Computed values

r2SCAN predicts that orthorhombic FeVGe (#46) has a mean Bader basin volume (V) of 10.6 Å³, a mean Bader basin volume (Fe) of 12.3 Å³ and a mean Bader basin volume (Ge) of 16.8 Å³.
mTASK predicts that cubic FeTa (#221) (spins up-up-down-down) has a net magnetic moment of 0.0 μB/atom.
r²SCAN + spin-orbit coupling predicts that free holes in wurtsalt ZrZnN2 (#156) has a highest power factor over relaxation time (300 K) of 9.0 ×10¹⁰ W/(m K² s), a highest power factor over relaxation time (600 K) of 34 ×10¹⁰ W/(m K² s) and a highest power factor over relaxation time (900 K) of 72 ×10¹⁰ W/(m K² s).
r2SCAN gives monoclinic Ir3Ni2Co (#12) a formation energy of 0.0 eV/atom.
r²SCAN+rVV10 predicts that bcc W(110) grown on α-Pt2Si(101) has a work of separation of 3.85 J/m², a shortest distance across of 2.56 Å and a contact potential of -0.0655 eV.
an estimate of Ce³⁺'s light (PBEsol ΔSCF and a learned potential's force constants) predicts that trigonal ScLuBa2H2O4 (#152) has an estimated Stokes shift of Ce³⁺ of 0.28 eV and an estimated width of each of Ce³⁺'s two emission bands at 300 K of 271 meV.
r²SCAN+rVV10 predicts that tetragonal Au3Ag2 (#83) has a density of 15.70 g/cm³, an energy above competing phases of 0 meV/atom, a cohesive energy of 3.63 eV/atom and a states at Fermi level of 0.25 per eV per atom.
r2SCAN predicts that tetragonal Cu2Zr3 (#139) has a nearest neighbours (Cu–Cu) of 2.61 Å, a nearest neighbours (Zr–Cu) of 2.77 Å and a nearest neighbours (Zr–Zr) of 3.15 Å.